Simulation summary

CsK2P (Fm-3m) was studied in WC (remark: without LO-TO splitting), where its highest-frequency Γ mode without LO–TO splitting equals 123 cm-1.
MgZrAu2 (Fm-3m) was studied in GGA-PBE, where its calculated E_gap equals 0.0 eV.
Within PBE0@PBE, cubic BAs is found to have a calculated E_g (direct) of 4.731 eV. When BAs (F-43m) is measured, the smallest direct gap is 4.12 eV (298 K, ellipsometry).
Within MS2, NaCl-type NaH is found to have a cell volume per atom of 14 A^3/atom. Experimentally, it has a volume of 14.53 Å³/atom (diffraction).